Simulation summary

When V8Ru3Pd (space group P4/mmm) is calculated with PET-OMat-S (machine-learned potential), the formation energy per atom is -0.24 eV per atom.
We ran r²SCAN+rVV10 on V7Se12 (space group C2/m) and found that its formation energy per atom is -0.88 eV per atom.
When In2SnO5 (space group Pnma) is calculated with DFT-r2SCAN, the formation energy per atom is -1.78 eV per atom.
When CaZn11Ge (space group C2/m) is calculated with DFT-r2SCAN, the formation energy per atom is -0.10 eV per atom.
When Y2NiGa (space group P4/mmm) is calculated with DFT-HSE06 (remark: doubtful: it includes the strain energy of another functional's geometry), the formation energy per atom is -0.51 eV per atom.
When Zn6S5Se (space group P3m1) is calculated with PBEsol+D3(BJ) (remark: doubtful: it includes the strain energy of another functional's geometry), the formation energy per atom is -0.82 eV per atom.
We ran DFT-PBEsol on ordered Cs0.25Rb0.25Li0.5I (space group Imm2) and found that its formation energy per atom is -1.52 eV per atom.
We ran r²SCAN+rVV10 on C10H14N2NiO6 (space group P21) and found that its formation energy per atom is -0.50 eV per atom.
We ran PET-OMat-S (machine-learned potential) on La2YAg (space group I4/mmm) and found that its formation energy per atom is -0.14 eV per atom.
When ordered Cs0.5Na2.5Bi (space group P3m1) is calculated with SevenNet-l3i5 (machine-learned potential) (remark: doubtful: it relaxed to a cell whose proportions differ from the given one's by over 8%), the formation energy per atom is -0.39 eV per atom.
When WF5 (space group C2/c) is calculated with r²SCAN+U+rVV10, the formation energy per atom is -2.67 eV per atom. In experiments on WF5 (C2/m), the formation enthalpy is -1457 kJ/mol (alkaline hydrolysis calorimetry).
When SrIr3Cu2 (space group P6/mmm) is calculated with DFT-r2SCAN, the formation energy per atom is -0.13 eV per atom.
We ran DFT-r2SCAN on MnRh3 (space group Cmmm) and found that its formation energy per atom is -0.22 eV per atom.
We ran DFT-PBEsol on ZrV2B2 (space group I4/mmm) and found that its formation energy per atom is -0.67 eV per atom.
We ran rVV10 on HfZr3S2Se4Te2 (space group Cm) and found that its formation energy per atom is -1.27 eV per atom.
When TiAg2Al (space group Fm-3m) is calculated with MS2, the formation energy per atom is -0.12 eV per atom.